Calculated properties

Q: What does r²SCAN give for HfZrGa2 (Amm2)?
A: The closest Ga–Ga contact distance is 2.51 Å, the shortest Hf–Ga bond length is 2.79 Å and the shortest Zr–Ga bond length is 2.79 Å.

Q: What does r²SCAN give for Hg3Se4Zn (R3m, rhombohedral) ((11-20)-plane biaxial strain: +1%)?
A: The lattice constant a is 4.291 Å, the cell length c is 42.63 Å, the D_calc is 7.278 g/cm³, the average nearest-neighbor distance is 2.596 Å, the shortest bond length from Hg to its first coordination sphere is 2.658 Å and the maximum first-shell bond length around mercury is 2.673 Å.

Task: estimate the r²SCAN with HSE06 band edges result for a H interstitial defect in B2CsO6Ta (Pmn21, orthorhombic) (in the growth limit that most favours this defect).
Answer: defect formation energy of the +1 charge state for EF at the valence band edge -2.53 eV and defect formation energy of the -1 charge state for EF at the valence band edge 5.17 eV

Q: What does r²SCAN give for Ca2N6Si2Sr3 (C2/c, monoclinic)?
A: The average Sr Bader charge is 1.48 e, the average Ca Bader charge is 1.45 e, the average Si Bader charge is 3.08 e and the average N Bader charge is -2.25 e.

Task: estimate the HSE06 + spin-orbit coupling result for p-type transport in cubic dimagnesium germanide.
Answer: largest ratio of power factor to scattering time at room temperature 15 ×10¹⁰ W/(m K² s), largest ratio of power factor to scattering time at 600 K 46 ×10¹⁰ W/(m K² s) and largest ratio of power factor to scattering time at 900 K 87 ×10¹⁰ W/(m K² s)

Task: estimate the OFR2 result for gamma-lead tetragermanate (uniaxial [100] strain of +3.6%) (remark: doubtful).
Answer: directionally averaged hole effective mass (harmonic mean) 2.787 m0

Task: estimate the Boltzmann equation in r²SCAN+rVV10 result for AgAs2AuTe2 (P21, monoclinic) (remark: without scattering by electrons).
Answer: ratio of maximum to minimum directional lattice thermal conductivity at room temperature from the Boltzmann transport equation with the r2SCAN functional 5.51, minimum principal component of κph(300 K) from the BTE at the r²SCAN level 0.34 W/(m K) and BTE-calculated mean phonon thermal conductivity κph at room temperature using the r²SCAN functional 1.27 W/(m K)

Q: What does r²SCAN give for GeTa2V3 (R-3m, rhombohedral)?
A: The E_form is -0.27 eV per atom.

Q: What does r²SCAN give for GaIn2Mg (P4/mmm, tetragonal)?
A: The stiffness matrix element C11 is 68.4 GPa, the stiffness matrix element C12 is 37.8 GPa, the stiffness matrix element C13 is 40.0 GPa, the stiffness matrix element C33 is 65.6 GPa, the stiffness matrix element C44 is 10.7 GPa and the stiffness matrix element C66 is 13.7 GPa.

Q: What does HSE give for O3PtSr (Imma, orthorhombic)?
A: The calculated bandgap energy is 1.40 eV.

Q: What does r²SCAN+rVV10 give for the As2S2Te (100) surface (C2/m, monoclinic)?
A: The γ_surf is 0.20 J/m2.

Task: estimate the r²SCAN+rVV10 result for LiBa3Sn3 (C2/m).
Answer: net magnetic moment μ 0.00 μB per atom

Q: What does r²SCAN give for Ge3La2Pd4Y (P-4m2, tetragonal) (remark: metallic, and in good metals electrons carry most of the heat)?
A: The average sound speed v_avg is 1.82 km/s, the θD is 197 K and the lower limit of lattice thermal conductivity is 0.53 W/(m K).

Task: estimate the r²SCAN+rVV10 result for a neutral Sc-on-Ru antisite defect in K2O6RuSc (Fm-3m, cubic) (40-atom simulation cell).
Answer: electronic DOS in a window of about ±0.4 eV centered on the Fermi energy 0.497 states/eV per atom

Task: estimate the PET-OMat-S (machine-learned potential) result for Ga2Pd3 (I4/mmm, tetragonal).
Answer: c44 46.64 GPa and ν (Hill average) 0.424

Task: estimate the r²SCAN+rVV10 result for a random alloy of MgTe0.375Se0.625 (P63mc).
Answer: ΔH_mix 15.1 meV per atom, alloy interaction parameter 0.129 eV per shared site, D_calc 3.53 g/cm³ and relative excess volume V^E/V_Vegard -0.2 %

Q: What does HSE06+D3 give for a sheet of SnSe2 (R-3m) (2 layers)?
A: The calculated bandgap energy is 1.36 eV.
In the lab, bulk SnSe2 (P-3m1) shows a band gap of 1.2 eV (300 K, optical absorption).

Task: estimate the r²SCAN+rVV10 result for Br12La7Pd (R-3, rhombohedral).
Answer: calculated bandgap energy 0.00 eV

Task: estimate the r²SCAN+rVV10 result for C2H12MoN6O4 (P21/m, monoclinic).
Answer: molybdenum electric field gradient (Vzz) -2.45 ×10²¹ V/m², electric field gradient asymmetry η at the molybdenum nucleus 0.50, magnitude of e²qQ/h at the Mo site 1.30 MHz and highest ν_NQR(Mo) 0.375 MHz

Q: What does r²SCAN give for Ga4LaMn (Cmcm, orthorhombic)?
A: The Bader volume averaged over La sites is 22.0 Å³, the Bader volume averaged over Mn sites is 14.6 Å³ and the Bader volume averaged over Ga sites is 19.9 Å³.

Task: estimate the r²SCAN result for Y3Mg3CuZnAl (P-6).
Answer: luminous transmittance T_lum for a 10 nm thin film 29 %, width of the hyperbolic frequency range 0.00 eV and ⟨ε2^inter⟩ (800–2500 nm) 37

Task: estimate the r²SCAN+rVV10 with HSE06 band edges result for trigonal PtS2 (0001) on orthorhombic SnS (100).
Answer: valence-band edge of PtS2 above that of SnS -0.65 eV and conduction-band edge of PtS2 above that of SnS -0.68 eV

Q: What does r²SCAN give for AlAu4La (Cmmm, orthorhombic)?
A: The bare conduction-electron plasma energy Ep is 5.62 eV, the lowest principal unscreened plasma frequency is 4.83 eV, the lowest bulk plasmon energy is 10.80 eV, the LSPR quality factor −ε′/ε″ (λ = 633 nm) is 0.91, the percentage of solar radiation absorbed by an opaque slab is 33 % and the luminous transmittance T_lum for a 10 nm thin film is 43 %.

Task: estimate the HSE result for a Se monovacancy in Cu3Ga3Se2Te4 (C2, monoclinic) (position 2a, x/a = 0, y/b = 0.25, z/c = 0) (remark: further charges may be stable).
Answer: E(2−/0) - E_VBM 0.92 eV and E_CBM - E(2−/0) 0.39 eV